DFT results

formula; symmetry; system; functional; result; experimental value
(110)-oriented AuIn4 surface; Ccce, #68; 11.4 Å thick; PBE; vacuum work function 3.99 eV; -
K2HgO2; I4/mmm, #139; -; HSE06; calculated VBM–CBM gap 3.42 eV; -
LiSrPo3; Cmcm, #63; -; r²SCAN+rVV10; atomic volume 32.7 Å³/atom; -
NiCuSn2; P-3m1, #164; -; MACE-MPA-0 (machine-learned potential); formation energy -0.14 eV/atom; -
GeHf5N8; R-3m; -; PBE0@PBE; calculated minimum direct energy gap 2.615 eV; -
Cu2GaRhO4; R-3m, #166; -; r2SCAN; electronic part of the relative permittivity at the r²SCAN level 7.31; -
PdPtGe; Pm, #6; Zn_Pd (site 1 of 3), 16.7% Zn doping; r2SCAN; density of states N(E) averaged over approximately EF ± 0.4 eV 0.200 states/eV per atom; -
BaSiSe3; Cmc21, #36; -; r²SCAN+rVV10; atomic volume 28.1 Å³/atom; -
HfMoO4(TeO3); P3m1, #156; -; HSE06; calculated min. direct gap 5.05 eV; -
GdIrSi3; I4mm; -; r2SCAN; "density ρ 8.38 g/cm³; E_hull (compound itself excluded from the hull) -23 meV/atom; E_coh per atom 5.86 eV/atom; electronic DOS g(EF) 0.27 per eV per atom"; -
rhombohedral Sb; R-3m; at 2 GPa; PBEsol+D3; atomic volume 28.0 Å³/atom; Sb (R-3m) at ambient pressure: volume = 30.20 Å³/atom (diffraction)
Cs2AgLaF6; Fm-3m; -; r2SCAN; atomic volume 21.3 Å³/atom; -
C54-TiSi2; -; under biaxial strain of +2% in the (001) plane; BLYP; "density of states N(E) averaged over approximately EF ± 0.2 eV 0.381 states/eV per atom; energy relative to the unstrained structure 8.325 meV/atom; average in-plane stress (tensile positive) 4.236 GPa"; -
(PH4)(HF2); P-421m, #113; element: H; r²SCAN+D4; "principal component of the electric field gradient at the hydrogen nucleus 1.66 10²¹ V/m²; hydrogen quadrupole asymmetry parameter 0.01; ²H quadrupole coupling constant 0.114 MHz; highest nuclear quadrupole resonance frequency of ²H 0.086 MHz"; -
Sc4Se3Te3; P2/m, #10; atomically thin sheet, layer count 1; PBE+D3(BJ); "⟨dNN⟩ 2.708 Å; distance between the outermost atomic planes 6.780 Å; a 3.955 Å; cell length b 6.862 Å"; -
Mg2NiRu3Sn2; F-43m, #216; -; r2SCAN; "density ρ 8.84 g/cm³; E_hull (compound itself excluded from the hull) 0 meV/atom; E_coh per atom 4.37 eV/atom; electronic DOS g(EF) 0.37 per eV per atom"; -
CoF3; R-3c; -; r²SCAN+rVV10; "density ρ 4.20 g/cm³; E_coh per atom 4.09 eV/atom"; density = 3.88 g/cm³ (hexagonal), cohesive energy = 3.77 eV per atom (heats of formation)
KGe3NbO9; P-6c2, #188; -; r²SCAN, for one domain at 0 K; absolute value of the piezoelectric charge constant d33 along the c axis 0.0 pC/N; -
YCuZn; Imm2; -; r2SCAN; magnetic moment 0.00 μB per atom; -
SrLa3Si4; Amm2, #38; -; PBEsol; "density ρ 5.07 g/cm³; electronic DOS g(EF) 0.80 per eV per atom"; -
Mg2Pt2TlHgSi2; P3m1, #156; SL with (m, n) = (3, 3); PBE; atomic volume 20.8 Å³/atom; -
ZnPaSbO6; P312; -; r2SCAN; atomic volume 12.5 Å³/atom; -
LuBi2O4I; P4/mmm, #123; -; r2SCAN; formation energy -2.06 eV/atom; -
hcp Ru; -; at p = 9 GPa; r2SCAN; "density of states N(E) averaged over approximately EF ± 0.2 eV 0.724 states/eV per atom; average band velocity magnitude at EF 7.388 10⁵ m/s"; -